Computed values

With r2SCAN+D3(BJ), we obtain for YInO3 (Pnma) (-1.6% biaxial strain in the (010) plane) an average volume per atom of 13 Å³/atom. In experiments on unstrained YInO3 (P63cm), the volume is 13.86 Å³/atom (diffraction).
With HSE06+D3(BJ), we obtain for niobium pentoxide (Pmmn) an average volume per atom of 14 Å³/atom. Experiment gives Nb2O5 (C2/c) a volume of 11.91 Å³/atom (diffraction).
Calculations on Ta2WGe2Si4 (C222) with DFT-LDA yield an average volume per atom of 14 Å³/atom.
With DFT (PBEsol), we obtain for Sn2Cu5S7 (C2) ((100) biaxial strain, ε = +1.2%) an average volume per atom of 19 Å³/atom. As measured, unstrained Sn2Cu5S7 (C2) has a volume of 19.59 Å³/atom (293 K, diffraction).
Calculations on Cu4Si2SeS5 (P1) with r2SCAN meta-GGA yield an average volume per atom of 18 Å³/atom.
Calculations on Mg2CoSi2 (C2/m) with r2SCAN meta-GGA yield an average volume per atom of 16 Å³/atom.
With DFT (PBEsol), we obtain for W3S8O (Cmmm) an average volume per atom of 26 Å³/atom.
Calculations on Ag2CdSiS2Se2 (C2) ((001) biaxial strain, ε = +0.8%) with DFT (PBEsol) yield an average volume per atom of 23 Å³/atom.
With DFT (PBEsol), we obtain for AlW3 (P4/mmm) an average volume per atom of 15 Å³/atom.
With r2SCAN meta-GGA, we obtain for Tl3HoAs2O6 (P-3m1) an average volume per atom of 18 Å³/atom.
Calculations on Na2CoH5 (P4/mmm) with r2SCAN meta-GGA yield an average volume per atom of 10 Å³/atom.
With r2SCAN meta-GGA, we obtain for W2B3 (P-3m1) an average volume per atom of 10 Å³/atom.
Calculations on Ac2MgZrO6 (P21/c) with r2SCAN meta-GGA yield an average volume per atom of 14 Å³/atom.